Crystal	Space group	Functional	Net moment [μB/atom]	lab value
inverse Heusler Fe<sub>2</sub>CoSi	-	vdW-DF2	1.2	saturation moment per atom 1.3 μB (polycrystal, 1.8 K, SQUID magnetometry)
TiBr<sub>2</sub>F	Immm	r²SCAN+U+rVV10	0.0	-
Mn<sub>6</sub>Ga<sub>2</sub>B	I4/mmm	r²SCAN	0.0	-
LaMgGa<sub>3</sub>O<sub>7</sub>	Cmm2	r²SCAN	0.0	-